Simulation summary

We ran r2SCAN+rVV10 on AuCeKTe3 [P2_1/m] and found that its density of states at the Fermi level with spin-orbit coupling is 0.78 per eV per atom.
When a crystalline W3Ru electrode on Al2O3 is calculated with r2SCAN (remark: a learned potential made the glass), the separated-electrode WF is 4.849 eV and the work of separation with slabs frozen at the interface geometry is 2.347 J/m^2.
When C15H13MnNO5 [P-1] is calculated with r2SCAN+rVV10, the effective density of states in the valence band at room temperature is 7.1e+20 per cm³, the energy offset ΔE to the next same-spin valence band is 0.32 eV and the E_VBM − E_VBM(opposite spin) is 0.01 eV.
When Ga3Pt12Sb [P4/mmm] is calculated with r2SCAN, the volume-normalised absorption cross-section of a small spherical particle in water over 400–700 nm is 8.4 μm²/μm³ and the volume-normalised absorption cross-section of a small spherical particle in water over 700–1350 nm is 2.1 μm²/μm³.
We ran r2SCAN+rVV10 on the 1L-WSSe (Se side down)/Cu(111) interface and found that its unrelaxed interfacial cleavage energy is 0.731 J/m^2, its equilibrium interlayer distance deq is 2.599 Å, its work function Φ of the contact is 5.040 eV and its VL shift on addition of the two-dimensional layer is -0.271 eV.
When Pb3Xe11F58P6 [C2/m] is calculated with r2SCAN+rVV10, the volume is 16 Å3/atom.
When Al2CdSeS3 [P1] is calculated with r2SCAN, the volume is 24 Å3/atom.
When β-B2O3 [Cmc21] is calculated with r2SCAN+rVV10, the magnetization M is 0.0 μB/atom.
We ran r2SCAN+rVV10 on Y4CaSb5 [Immm] and found that its position of the reflectivity dip is 490 nm and its reflectivity at the dip is 30 %.
We ran r2SCAN on Gd16O21 [R3] (remark: the magnetic order is undecided) and found that its magnetization M is 0.8 μB/atom.
When Ga3ZnMg [P2_1/m] is calculated with r2SCAN, the Vzz at the Mg nucleus is 0.71 ×10²¹ V/m², the EFG asymmetry parameter η at the Mg site is 0.16, the absolute value of eQV_zz/h at the magnesium nucleus is 3.42 MHz, the Mg NQR frequency ν_NQR (highest line) is 1.02 MHz, the Vzz at the Zn nucleus is -2.44 ×10²¹ V/m² and the EFG asymmetry parameter η at the Zn site is 0.85.
When NaMgSbCl6 [P-31c] is calculated with r2SCAN+rVV10, the formation energy per atom is -1.7 eV/atom.
We ran r2SCAN on CuPtNb [P-6m2] and found that its volume is 15 Å3/atom.
When Sc3MnMg2S8 [C2/m] is calculated with r2SCAN, the nearest-neighbour bond length d(Mg–S) is 2.42 Å, the nearest-neighbour bond length d(Mn–S) is 2.42 Å and the nearest-neighbour bond length d(Sc–S) is 2.55 Å.
When Y4Mg3Ni2 [P2/m] is calculated with r2SCAN, the formation energy per atom is -0.2 eV/atom.
We ran isotropic Eliashberg theory in r2SCAN on TaTi4N5 [I4/m] and found that its isotropic Eliashberg Tc is 15.3 K.
We ran r2SCAN+rVV10 on C4H18Cl4CoN8O4 [P2_1/c] and found that its calculated Eg is 1.8 eV.
When AlCrMg14 [P-6m2] is calculated with r2SCAN, the mean Bader atomic volume of magnesium is 15.7 Å³, the mean Bader atomic volume of chromium is 57.4 Å³ and the mean Bader atomic volume of aluminum is 51.7 Å³.
When interstitial manganese in zinc-blende silicon carbide is calculated with the study of a defect (r2SCAN, against HSE06's band edges), the E_f(defect) at EF = (EV + EC)/2 for the most favorable chemical potentials is 4.65 eV and the energy to form the interstitial from its elemental reservoir at a mid-gap Fermi level is 4.41 eV.
We ran r2SCAN on CaPd2B [P6222] and found that its mean Bader effective charge QB of Ca is 1.41 e, its mean Bader effective charge QB of Pd is -0.69 e and its mean Bader effective charge QB of B is -0.04 e.
When the (001) surface of Ta2MnCa2O8 [C2/c] (a half layer of O termination above a half layer of O, a half layer of O and O, from the bulk band edges) is calculated with r2SCAN+U, the E_vac − E_VBM is 5.9 eV.
We ran HSE06 on lanthanum zirconate [Fd-3m] and found that its shear modulus of a randomly oriented polycrystal is 91.9 GPa, its Young's modulus of a randomly oriented polycrystal is 234 GPa, its Poisson's ratio of a randomly oriented polycrystal is 0.273, its elastic stiffness c11 is 288 GPa, its elastic stiffness c12 is 113 GPa and its elastic stiffness c13 is 113 GPa. As measured, it has a shear modulus of 94.2 GPa (pyrochlore, ceramic, 298 K, fully dense value, ultrasonic pulse-echo), a Young's modulus of 239 GPa (powder) and a Poisson's ratio of 0.28.
When LaAl3Ge2 [P63/mmc] is calculated with r2SCAN, the L* value is 84, the CIELAB a* (+ red, − green) is 3, the CIE b* is -2 and the CIELAB chroma C* is 3.
We ran r2SCAN on the (001) surface of Ag2La [Imma] (La termination above 2 Ag) and found that its Δz of surface La (positive away from the slab center) is -0.45 Å.
When Sc3GeSe2 [Immm] is calculated with r2SCAN, the magnetization M is 0.0 μB/atom.
We ran HSE06 on the (110) surface of half-Heusler ZrIrAs [F-43m] (12.9 Å film) (remark: doubtful: it includes the strain energy of another functional's geometry) and found that its surface energy per unit area is 1.9 J/m^2.
When BaGa3In [Fmm2] is calculated with PBEsol, the DOS near EF (about ±0.4 eV) is 0.297 states/eV per atom.
We ran r2SCAN shifted to the HSE06 gap on Be3ZnO4 [I-42m] and found that its refractive index perpendicular to the c axis at 589 nm is 1.77 and its real part of the refractive index for E ∥ c at 589 nm is 1.76.
We ran r2SCAN with HSE06 band edges on a neodymium-on-yttrium substitution in M-yttrium tantalate [C2/c] (in the growth that favours it most) and found that its defect formation energy of the 0 charge state for EF at the valence band edge is 0.18 eV.
When SrBi2Te4 [R-3m] is calculated with r2SCAN+rVV10, the me* (∥ ab) is 0.15 m_e and the me*[001] is 0.86 m_e.
When Ga2PdRhCa [I-4m2] is calculated with r2SCAN, the ε′(633 nm) is -6.1 and the ε″(633 nm) is 20.
When chalcopyrite MgSnAs2 [I-42d] is calculated with PBEsol, with HSE06's band energies, the relative contribution of acoustic phonons to the resistivity for conduction electrons, to the nearest 5 per cent is 0.00 %, the electron momentum scattering time is 220 fs, the μe (best axis, full e–ph matrix elements) is 3700 cm2/V·s, the absolute value of the Seebeck coefficient S at n = 10¹⁸ cm⁻³ (n-type, same model) is 170 μV K⁻¹, the DOS effective mass m*d of electrons with HSE06 band energies is 0.10 m_e and the μe ⊥ c (tetragonal, trigonal or hexagonal) is 3700 cm2/V·s.